| crystal | symmetry | experimental value | method | result |
|---|---|---|---|---|
| rutile TiO2 | - | smallest direct gap = 3.2 eV (rutile), density = 4.17 g/cm³ (rutile, given as specific gravity) | hybrid DFT (HSE06) | computed smallest direct band-gap energy Eg,dir 3.44 eV; mass density 4.29 g/cm3; E_compound − E_competing phases 31 meV/atom |
| AgCrO4 | C2/c, No. 15 | - | r2SCAN+U | computed smallest direct band-gap energy Eg,dir 0.28 eV |
| vacancy-ordered double perovskite Rb2TeBr6 | Fm-3m | optical gap = 2.0 eV (300 K, diffuse reflectance) | HSEsol | computed smallest direct band-gap energy Eg,dir 2.80 eV; computed E_gap with SO coupling 2.37 eV; mass density 4.20 g/cm3; E_compound − E_competing phases -64 meV/atom |
| Ba2SrMoO6 | Fm-3m, No. 225 | - | DFT (r2SCAN) | computed smallest direct band-gap energy Eg,dir 2.56 eV |
| Na5VO4(SO4) | Pc, No. 7 | - | DFT (r2SCAN) | computed smallest direct band-gap energy Eg,dir 4.59 eV |
| NaZnP | P6_3/mmc, No. 194 | - | hybrid DFT (HSE06) | computed smallest direct band-gap energy Eg,dir 1.86 eV; mass density 3.26 g/cm3; E_compound − E_competing phases -88 meV/atom |
| LiLa3Se5 | P6_3/mcm, No. 193 | - | DFT (r2SCAN) | computed smallest direct band-gap energy Eg,dir 1.10 eV |
| LuFeO3 | R3c, No. 161 | LuFeO3 (orthorhombic perovskite, Pnma): optical gap = 2.06 eV (powder, direct-transition Tauc fit, UV-vis absorbance) | r2SCAN+U | computed smallest direct band-gap energy Eg,dir 3.04 eV |
| Hf2Te4O11Cl2 | P-1, No. 2 | - | r2SCAN+rVV10 | computed smallest direct band-gap energy Eg,dir 3.63 eV |
| KNiSnO4 | P2/c | - | DFT (r2SCAN) | computed smallest direct band-gap energy Eg,dir 0.80 eV |
| PdSe2Br6 | P-1, No. 2 | - | hybrid DFT (HSE06) | computed smallest direct band-gap energy Eg,dir 2.42 eV |
| 2H-CsNiF3 | - | - | r2SCAN+U | computed smallest direct band-gap energy Eg,dir 5.17 eV |
| RbBi5Te8 | C2/m | - | hybrid DFT (HSE06) | computed smallest direct band-gap energy Eg,dir 1.40 eV |
| NO2Cl | Pmmn | - | hybrid DFT (HSE06) | computed smallest direct band-gap energy Eg,dir 4.73 eV |
| Ca3PdO4 | Cmmm, No. 65 | - | r2SCAN+rVV10 | computed smallest direct band-gap energy Eg,dir 1.00 eV |
| MoO3·2H2O | P21 | - | hybrid DFT (HSE06) | computed smallest direct band-gap energy Eg,dir 3.40 eV |